formula & space group & system & experiment & functional & remark & result \\
\hline
lithium yttrium lutetium arsenide (Li₆YLuAs₄) & No. 12 & - & - & HSE06 & - & average volume per atom 17.1 A^3/atom \\
ordered Rb₀.₅K₀.₅AsS₂ & No. 5 & - & - & r2SCAN+rVV10 & - & occupation n_4p per Rb atom 6.0; occupied Rb 4p band centre relative to the VBM -10.15 eV; occupation n_3p per K atom 6.0; occupied K 3p band centre relative to the VBM -13.21 eV; occupation n_4s per As atom 1.8; occupied As 4s band centre relative to the VBM -10.03 eV \\
rubidium silver fluoride (RbAg₂F₄) & No. 15 & - & - & r2SCAN shifted to the HSE06 gap & - & refractive index at 589 nm for light polarized along b 1.63; index of refraction at 589 nm for light polarized 49° from the c-axis 1.07; refractive index at 589 nm for light polarized at 10° to a 1.00 \\
Ca2GeSiN4 & I-4 & Si vacancy, in equilibrium with the phases into which the crystal would decompose & - & r2SCAN with HSE06 band edges & - & formation energy in the -3 charge state with the Fermi level at the valence band maximum 14.07 eV; formation energy in the -4 charge state with the Fermi level at the valence band maximum 17.15 eV \\
SnHfS₃Se & No. 6 & - & - & SevenNet-0+D3(BJ) (machine-learned potential) & - & Voigt–Reuss–Hill shear modulus 18.02 GPa; VRH Young's modulus 46.41 GPa; ν (Hill average) 0.288 \\
Ti₃GeN₂ & No. 194 & - & - & MS-PBEl & - & theoretical electronic band gap 0.00 eV \\
Fe₃Si (triiron silicide) & No. 225 & - & volume 11.24 Å³/atom (diffraction) & r²SCAN & doubtful & average volume per atom 11.1 A^3/atom \\
hafnium telluride (Hf₃Te₂) & No. 139 & absolute temperature 600 K & - & r2SCAN+rVV10 & - & cubic-to-harmonic force ratio in percent at classical thermal displacements 21; four-phonon scattering as a percentage of all scattering of heat-carrying phonons 8; percentage of lattice thermal conductivity from wave-like tunnelling 2 \\
Cs₂PdBr₄ (cesium tetrabromopalladate(II)) & No. 123 & - & - & r2SCAN+rVV10 & - & electron effective mass for density of states calculations 2.0 m_e; conduction band effective density of states Nc at 300 K 7.3e+19 cm^-3; spacing of the two lowest CBs 3.59 eV; valence-band hole effective mass 9.0 m_e; hole density-of-states effective mass 9.8 m_e; effective density of states at the valence band edge at 300 K 7.7e+20 cm^-3 \\
Ca₈N₄S & No. 216 & - & - & r²SCAN & - & static dielectric constant κ 15.2 \\
lithium bismuth sulfide (LiBiS₂) & No. 166 & - & - & HSE06 & - & theoretical electronic band gap 2.02 eV \\
AgAuS & P21/m & +1% biaxial strain in the (100) plane & - & SevenNet-l3i5+D3(BJ) (machine-learned potential) & - & average volume per atom 22.2 A^3/atom \\
ordered Rb₀.₅K₀.₅EuBi & No. 99 & - & - & r2SCAN+rVV10 & - & in-plane (ab) electron effective mass 0.73 m_e; c-axis electron effective mass 0.80 m_e \\
KLi2AgBr4 & I-42m & - & - & r2SCAN+rVV10 & - & in-plane (ab) hole effective mass 17 m_e; mh* (∥ c) 5.3 m_e \\
ScAl3N4 & P3m1 & -0.5% biaxial strain in the (0001) plane & - & vdW-DF2 & - & theoretical electronic band gap 2.93 eV \\
Ca3MgSc2Ag6 & I4mm & - & - & PET-OMAD-S (machine-learned potential) & - & Voigt–Reuss–Hill shear modulus 21.56 GPa; VRH Young's modulus 56.99 GPa; Γ-point frequency of the computational cell's topmost phonon branch 215.7 cm^-1; Ca₂ScAg₃–Mg₂ScAg₃ mixing energy (P4/mmm endmembers as reference) 8.212 meV/atom; ν (Hill average) 0.322; polycrystalline longitudinal elastic wave velocity vl 3.795 km/s \\